First-principles data

We ran r²SCAN0 on Y2CN2O2 (P-3m1) ([11-20], [1-100] shear strain component = +6.75%) and found that its computed band-gap energy is 6.0 eV.
We ran HSE06 on Ga2AlN3 (P-4m2) and found that its computed band-gap energy is 3.2 eV. Experiment gives Ga2AlN3 (alloy, P63mc) a band gap of 4.09 eV (film, photoluminescence peak).
When SrCa3S4 (P4/mmm) is calculated with HSE06, the computed band-gap energy is 3.4 eV.
When Cu3Ag5 (P2/m) (biaxially strained by +1.6% in the (001) plane) is calculated with HISS, the computed band-gap energy is 0.0 eV.
When Li4HF3 (Pm-3m) (uniaxially strained by +1.5% along [111]) is calculated with LDA, the computed band-gap energy is 6.8 eV.
We ran MS1 on Pt2Si3 (P6_3/mmc) (biaxially strained by +2% in the (10-10) plane) and found that its computed band-gap energy is 0.0 eV.
We ran r²SCANh on Hf2PbSrO6 (Imm2) (uniaxially strained by -2% along [001]) and found that its computed band-gap energy is 4.7 eV.
When Al3CoFe (P2/m) is calculated with r2SCAN, the computed band-gap energy is 0.0 eV.
When RuCa2Na3O6 (C2/m) is calculated with HSE06, the computed band-gap energy is 3.0 eV.
When andradite garnet Fe2Ca3Si3O12 is calculated with r²SCAN0, the computed band-gap energy is 5.5 eV.
We ran r²SCAN+rVV10 on InYTe2 (R-3m) and found that its computed band-gap energy is 0.0 eV.
We ran HSE06 on InZr4Lu (Cmmm) and found that its computed band-gap energy is 0.0 eV.
When Pt6Pd3Ca2Sr (R-3m) is calculated with r2SCAN, the computed band-gap energy is 0.0 eV.
We ran r2SCAN on AlGa3InP4Sb (Pm) and found that its computed band-gap energy is 0.3 eV.
We ran vdW-DF-C09 on InLaCa2S4 (Cmmm) and found that its computed band-gap energy is 0.6 eV.
When C5H6BiCl4N (Cc) is calculated with HSE06, the computed band-gap energy is 4.0 eV.
When Pt4NbSSe9 (P3m1) is calculated with optB88-vdW, the computed band-gap energy is 0.0 eV.
When double perovskite GaNaK2F6 is calculated with HSE06, the computed band-gap energy is 8.7 eV.
We ran HSE06 on Au2Pt (C2/m) and found that its computed band-gap energy is 0.0 eV.
When Al3ErC3 (P6_3/mmc) is calculated with HSE06 (remark: 4f levels left out), the computed band-gap energy is 0.6 eV.
We ran r2SCAN on FeNbP (Pnma) and found that its computed band-gap energy is 0.0 eV.
When HgReO3 (Pm-3m) is calculated with r²SCAN+rVV10, the computed band-gap energy is 0.0 eV.
We ran HSE06 on MoLuO4Br (P-1) and found that its computed band-gap energy is 3.0 eV.
We ran B3LYP on CaGe3Se4 (Cc) and found that its computed band-gap energy is 2.3 eV.